compound, source, conventional cell volume
"K2ZnSi2O6 (C2221, Z = 4, 293 K, diffraction)", lab-measured, "628.8 Å³, or 14.29 Å³ per atom"
"Cu2Te (cubic f.c., Fm-3m, Z = 4)", lab-measured, "219.3 Å³, or 18.27 Å³ per atom"
"ThC (fcc, Fm-3m, Z = 4)", lab-measured, "152.8 Å³, or 19.10 Å³ per atom"
"TiO2 (anatase, I41/amd, 12 atoms per cell, 300 K)", lab-measured, "135.9 Å³, or 11.32 Å³ per atom"
"Mn7SiO12 (braunite, I41/acd, 160 atoms per cell, X-ray diffraction)", lab-measured, "1655 Å³, or 10.34 Å³ per atom"
"DyMn6Sn6 (P6/mmm, 13 atoms per cell)", lab-measured, "238.6 Å³, or 18.35 Å³ per atom"
"V2O3 (cubic bixbyite, Ia-3, 80 atoms per cell, 4 K, neutron powder diffraction)", lab-measured, "825.9 Å³, or 10.32 Å³ per atom"
"Ta4Te9I4O (C2/c, 72 atoms per cell, 298 K, diffraction)", lab-measured, "2289 Å³, or 31.80 Å³ per atom"
"NaSr3Be3B3O9F4 (R3m, hexagonal axes, Z = 3, 93 K, diffraction)", lab-measured, "785.3 Å³, or 11.38 Å³ per atom"
"DyInCu2 (Fm-3m, 16 atoms per cell, diffraction)", lab-measured, "286.6 Å³, or 17.91 Å³ per atom"
"ZnCr2Se4 (spinel, Fd-3m, Z = 8)", lab-measured, "1156 Å³, or 20.64 Å³ per atom"
"Na2WO4 (cubic spinel, Fd-3m, 56 atoms per cell, ceramic, 300 K, powder XRD)", lab-measured, "759 Å³, or 13.55 Å³ per atom"
"CsPO2F2 (Pnma, 24 atoms per cell, diffraction)", lab-measured, "462.1 Å³, or 19.26 Å³ per atom"